First-principles data

Within DFT (PBE), Co2AgAl (space group P-6m2, No. 187) is found to have a formation energy of 0.10 eV per atom.

Within r2SCAN+rVV10, TlCa2AsTe4 (space group Cm, No. 8) is found to have a volume of 31.6 Å³ per atom.

KBiFe2O5 (space group P4/mmm) was studied in r2SCAN+U, where its density equals 6.23 g/cm³ and its energy above competing phases equals 12 meV/atom.

Experiment gives unstrained MgS (Fm-3m) a volume of 17.61 Å³/atom (diffraction). Within PBE+D3(BJ), rock-salt magnesium sulfide (space group Fm-3m, No. 225) (-1% (001) biaxial strain) is found to have a volume of 17.3 Å³ per atom.

Within rev-vdW-DF2, ordered W0.25Mo0.75S2 (space group Imm2, No. 44) is found to have a hole mass (harmonic mean over directions) of 0.756 m_e.

Within r2SCAN+rVV10, pyrite-type zinc diselenide is found to have a difference 1/ε∞ − 1/ε0 behind the cooling of 0.0463.

A nanosheet of Mo3SSe5 was studied in HSE06@PBE, where its computed band gap equals 2.03 eV.

Within DFT (PBEsol), Ti6C (space group R-3m, No. 166) is found to have a resistivity at 300 K of a square wire 8 nm wide of 57.1 μΩ cm.

B3N2P (space group I-4m2) (-1% biaxial strain in the (100) plane) was studied in HSE06@PBE, where its computed smallest direct gap equals 2.388 eV.

KHf3Bi5 (space group R3m) was studied in r2SCAN+rVV10, where its density equals 8.80 g/cm³, its cohesive energy equals 4.00 eV/atom and its states at Fermi level equals 0.43 per eV per atom.

Rb2Sn2O3 (space group R-3m) was studied in r2SCAN meta-GGA, where its density equals 4.65 g/cm³, its energy above competing phases equals -65 meV/atom and its cohesive energy equals 3.93 eV/atom.

Tl2SnF6 (space group P-3m1, No. 164) was studied in HSE06 hybrid DFT, where its computed least direct gap equals 5.82 eV, its density equals 6.56 g/cm³ and its energy above competing phases equals -40 meV/atom.

Within r2SCAN+rVV10, AcTeI (space group P4/nmm, No. 129) is found to have a formation energy of -1.78 eV per atom.

Lu7Pt2S2 (space group Imm2) was studied in DFT (PBE), where its volume equals 22.9 Å³ per atom.

Within r2SCAN, from the optical spectrum, LiSn (space group Pmma) is found to have a plasma energy of the free electrons of 7.09 eV.

A sheet of α-SnO (space group P4/nmm) (3 layers) was studied in DFT-LDA, where its cleavage energy equals 0.57 J/m².

TaWMoAs3 (space group P3m1, No. 156) was studied in optB86b-vdW, where its density of states within about 0.2 eV of the Fermi level equals 0.540 states/eV per atom.

Within r2SCAN+rVV10, PdNbS2 (space group Pmna, No. 53) is found to have a density of 5.77 g/cm³, an energy above competing phases of 259 meV/atom, a cohesive energy of 5.06 eV/atom and a states at Fermi level of 0.08 per eV per atom.

HfOsSi (space group P-62m, No. 189) was studied in r2SCAN meta-GGA, where its net magnetic moment equals 0.00 μB per atom.

CrVF4 (space group P21/c, No. 14) was studied in r2SCAN+U, where its largest atomic moment equals 3.12 μB, its magnetisation equals 1.16 T and its lead of parallel spins over the best other order equals 2.2 meV per magnetic atom.

Within SevenNet-0 (machine-learned potential), AgCuTi2 (space group P3m1, No. 156) is found to have a volume of 16.3 Å³ per atom.

ordered Sc0.5In0.5N (space group P4/nmm, No. 129) was studied in DFT (PBEsol), where its lowest optical phonon at the zone centre (negative if imaginary) equals 114.9 cm⁻¹.

LaCo4B (space group P6/mmm, No. 191) (double counting: fixed, kelvin: 600) was studied in PBEsol+DMFT at 600 K with a fixed double counting, paramagnetic, where its paramagnet's gap by DMFT equals 0.0 eV, its mass enhancement by DMFT equals 2.3, its electronic heat capacity coefficient γ by DMFT, per formula unit equals 85.7 mJ/(mol K²), its paramagnet's largest lasting local moment along one axis by DMFT equals 1.2 μB and its largest instantaneous local moment along one axis by DMFT equals 1.73 μB.

YZrCo2Ge4 (space group Immm, No. 71) was studied in r2SCAN meta-GGA, where its spin polarisation of the current, negative for the minority spin equals 0.0 %, its lowest plasma frequency of any direction equals 2.29 eV, its highest plasma frequency of any direction equals 3.93 eV, its resistivity times mean free path equals 22.7 10⁻¹⁶ Ω m², its resistivity times mean free path, along the best axis equals 13.8 10⁻¹⁶ Ω m² and its resistivity times mean free path, along the worst axis equals 35.9 10⁻¹⁶ Ω m².

NaLiZn2Sb2 (space group I-42d) was studied in HSE06 hybrid DFT, where its computed least direct gap equals 1.12 eV.

Within r2SCAN, with a core hole, TlNiTiTe3 (space group P21/m, No. 11) is found to have a mean Te 3d5/2 binding energy with a core hole of 572.20 eV and a range of the Te 3d5/2 binding energies over the sites of 0.44 eV.

Within r2SCAN meta-GGA, TcAl3B8 (space group Fmmm, No. 69) is found to have a net magnetic moment of 0.00 μB per atom.

Within r2SCAN meta-GGA, HfTcH (space group P4/nmm) (no spin) is found to have a density of 12.10 g/cm³ and a states at Fermi level of 0.525 per eV per atom.

Within r2SCAN meta-GGA, NaPb3Se4 (space group Pm-3m) is found to have a formation energy of -0.72 eV per atom.

Within r2SCAN+U, Cu2NiSnO4 (space group P2/m, No. 10) is found to have a density of 6.29 g/cm³ and an energy above competing phases of 17 meV/atom.

Tl2CrTiCl6 (space group C2/m, No. 12) was studied in r2SCAN meta-GGA, where its density equals 4.61 g/cm³, its energy above competing phases equals 0 meV/atom and its cohesive energy equals 3.47 eV/atom.

Li5SeS2 (space group C2/m, No. 12) was studied in HSE06 hybrid DFT, where its computed band gap equals 2.65 eV.